Calculated properties

orthorhombic Li2HgOF2 [Cmc21, #36] | r2SCAN | average volume per atom 13 A^3/atom
hexagonal Li2CuAl [P63/mmc, #194] | r²SCAN+rVV10 | ΔE_f 0.0 eV atom⁻¹
Al2PAs [P3m1] | PBEsol | Debye temperature from elastic constants 435.9 K
LiLaO2 [P21/c] | r2SCAN | directionally averaged lattice thermal conductivity κ_l at room temperature for a monoisotopic composition (Peierls–Boltzmann equation, r2SCAN) 2.63 W/(m K) | r2SCAN BTE 4ph share of heat-carrying phonon scattering at room temperature 10 %
rhombohedral LaScAl2O6 [R32, #155] | PBE | wavenumber of the lowest-lying optical phonon at the Brillouin zone centre (negative if imaginary) -200.9 1/cm | relative permittivity ε_r (electronic contribution, averaged over directions) 4.688 | direction-averaged n(0) 2.165 | birefringence (n_e − n_o) -0.046
rhombohedral YBiO2Br2 [R3m, #160] | r2SCAN | ΔE_f -2.2 eV atom⁻¹
L12 PdPt3 | PBEsol | ΔE_f 0.0 eV atom⁻¹
tetragonal ordered Sc0.5In0.5N [P4/mmm, #123] | r2SCAN | CBM effective mass 0.13 m0
monoclinic TaNbO5 [Pm, #6], Hf atom occupying a Ta lattice site, 1 out of 4 | PBEsol | lattice constant a 3.858 Å | lattice parameter b 3.869 Å | lattice constant c 6.842 Å | mean dopant–neighbour distance over the 6 closest atoms 2.056 Å | lattice volume change on a per-atom basis 1.190 %
tetragonal manganese(II) chromate [I41md, #109] | r²SCAN+rVV10 | density 5.12 g/cc | E_compound − E_competing phases 17 meV atom⁻¹ | energy of cohesion 5.24 eV atom⁻¹ | DOS at the Fermi level 0.14 per eV per atom
monoclinic CdCo2Mn3O8 [C2/m, #12] | r2SCAN | average volume per atom 11 A^3/atom
cubic Ca2OsH6 [Fm-3m, #225] | the study of doping limits (r²SCAN, against HSE06's band edges) | E_F − E_V at the p-type doping limit 0.88 eV | n-type pinning energy below the CBM -0.13 eV | max(n-type doping limit below CBM, p-type doping limit above VBM) 0.88 eV
wurtzite zinc monosulfide, uniaxial strain ε = +1.6% along [0001] | PBEsol | average transverse strain -0.384 %
marcasite-type ruthenium diphosphide [Pnnm, #58], (100) plane strained biaxially by +3% | CHGNet 0.3.0 (machine-learned potential) (remark: doubtful: it relaxed to a cell whose proportions differ from the given one's by over 8%) | wavenumber of the lowest-lying optical phonon at the Brillouin zone centre (negative if imaginary) -87.41 1/cm
LiNi3Ga2O8 [R-3m] | r2SCAN | maximum local magnetic moment 0.86 Bohr magnetons | saturation magnetic polarisation J_s 0.26 T | energy by which FM order is favored over the best competing order 4 meV per magnetic atom
tetragonal RbCaAs [P4/nmm, #129] | r²SCANh | ΔE_f -1.1 eV atom⁻¹
tetragonal Lu(BF4)F2 [I-4, #82] | r2SCAN | density 4.84 g/cc | energy of cohesion 5.66 eV atom⁻¹
chalcopyrite copper thiogallate | r²SCAN+rVV10 | average volume per atom 18 A^3/atom; vs measured: volume = 18.72 Å³/atom (diffraction)
ScGa3Al2 [P4/mmm] | r2SCAN | solar absorptivity of a planar surface 25 % | localized surface plasmon resonance quality factor −ε_1/ε_2 at 633 nm 0.55 | optical reflectance for 633 nm light 74 % | luminous transmittance in daylight (10 nm film) 10 % | absolute reflectance anisotropy between polarizations at 633 nm 1 points | intermediate principal plasma energy normalized to the largest 1
trigonal LiPdGaF6 [P-31c, #163] | PBE | maximum local magnetic moment 1.39 Bohr magnetons | saturation magnetic polarisation J_s 0.00 T | energy by which FM order is favored over the best competing order -16 meV per magnetic atom
orthorhombic calcium magnesium silicide [Pnma, #62] | HSE06 | calculated minimum direct band gap 0.32 eV; vs measured: band gap = 0.26 eV (photoemission)
tetragonal CaLaCo4B4 [P4/mmm, #123] | r²SCAN+rVV10 | calculated band-gap energy 0.0 eV
rhombohedral AgSn3SbTe5 [R3m, #160] | HSE06 | calculated band-gap energy 0.2 eV
orthorhombic TiHCl [Pmmn, #59] | rev-vdW-DF2 | average volume per atom 15 A^3/atom